DFT results

Sn<sub>2</sub>Te<sub>5</sub> (space group C2/m); r²SCAN+rVV10; average volume per atom: 35.0 Å³ per atom
wollastonite-1A (CaSiO<sub>3</sub>), temperature: 300 K; r2SCAN; frequency at which the normalised accumulated lattice thermal conductivity reaches 50%: 71 cm^-1; frequency at which the normalised accumulated lattice thermal conductivity reaches 90%: 218 cm^-1
Na2Cu(SO4)2·2H2O (space group P21/c); r2SCAN; average volume per atom: 10.0 Å³ per atom [expt.: volume = 10.13 Å³/atom (diffraction)]
HfCo2Al5 (space group I4/mmm); r2SCAN; total magnetic moment per atom: 0.05 μB per atom
HfSiC<sub>2</sub> (space group P3m1); PBEsol; electron effective mass m*: 0.34 mₑ
MoPt2-type VNi<sub>2</sub>; r2SCAN; real part of the dielectric function at 633 nm: 10; absorptive part ε<sub>2</sub> of the complex permittivity for 633 nm light: 34
Sc<sub>4</sub>Np<sub>4</sub>O<sub>11</sub> (space group Pm); r2SCAN; formation energy relative to the convex hull: 48 meV per atom; cohesive energy: 6.92 eV atom⁻¹; calculated density: 8.38 g/cm3; ΔE<sub>f</sub> with SOC: -3.460 eV atom⁻¹
anti-Th3P4-type Gd<sub>4</sub>Sb<sub>3</sub>; r²SCAN+rVV10; calculated density: 8.30 g/cm3; energy relative to competing phases: -31 meV per atom; cohesive energy: 4.90 eV atom⁻¹; DOS at the Fermi level: 0.15 per eV per atom
Ga<sub>2</sub>SnTe (space group I-42d); r²SCAN+rVV10; calculated density: 5.43 g/cm3; energy relative to competing phases: 41 meV per atom; cohesive energy: 3.18 eV atom⁻¹
Rb<sub>2</sub>OsO<sub>2</sub>F<sub>4</sub> (space group C2/m); r2SCAN; F 2p PDOS per atom integrated over occupied states: 5.6; band center ε_2p − E<sub>VBM</sub> of occupied F states: -4.26 eV
Sn<sub>4</sub>SiCGe<sub>4</sub> (space group P1), -0.5% (001) biaxial strain; optPBE-vdW; calculated bandgap energy: 0.00 eV
Hf<sub>2</sub>PdCu (110) surface (space group P4/mmm), 9.2 Å thick film; HSE06; electronic density of states near the Fermi level (within about 0.2 eV): 0.761 states/eV per atom
MgZnIn2F6 (space group Fm-3m); vdW-DF3-opt1; directionally averaged hole effective mass (harmonic mean): 1.472 mₑ
La<sub>3</sub>Y<sub>2</sub>ScTe<sub>6</sub> (space group C2/m); r²SCAN+rVV10; La 5d PDOS per atom integrated over occupied states: 2.3; La 4f PDOS per atom integrated over occupied states: 0.2; centre of gravity of the occupied La 4f states with respect to the Fermi energy: -1.91 eV; Y 4d PDOS per atom integrated over occupied states: 2.2; Sc 3d PDOS per atom integrated over occupied states: 1.9; centre of gravity of the occupied Sc 3d states with respect to the Fermi energy: -2.64 eV
Ti<sub>3</sub>Co<sub>2</sub>Cu (space group P4/mmm), under +1.5% shear between [001] and [100]; LDA; electronic density of states near the Fermi level (within about 0.2 eV): 1.218 states/eV per atom
BaSr<sub>2</sub>ZnO<sub>4</sub> (space group Cmcm); r²SCAN shifted to the HSE06 gap; static index of refraction (electronic only): 1.89; ion-clamped dielectric constant: 3.56; index of refraction at 589 nm: 1.92; zero-frequency electronic birefringence Δn(0): 0.037; birefringence at a wavelength of 589 nm: 0.041; V-number: 33